Reported measurements

NaVGe2O6 (C2/c, 40 atoms per cell, diffraction) | measured | cell volume V 464 Å³
Ba3Cr2O8 (R-3m, hexagonal axes, Z = 3, diffraction) | measured | cell volume V 613.9 Å³
CdH4S2O5 (P21/c, Z = 4, 293 K, diffraction) | measured | cell volume V 561.3 Å³
CuSe2 (Pnnm, 6 atoms per cell, diffraction) | measured | cell volume V 116.6 Å³
Sr2Cu2NiS2O2 (I4/mmm, Z = 2, diffraction) | measured | cell volume V 279.1 Å³
ThBe13 (NaZn13 type, Fm-3c, Z = 8, polycrystal, X-ray diffraction) | measured | cell volume V 1123 Å³
KEuS2O9 (P3121, 39 atoms per cell, 293 K, diffraction) | measured | cell volume V 527.9 Å³
CuFeS2 (chalcopyrite, I-42d, 16 atoms per cell) | measured | cell volume V 291.8 Å³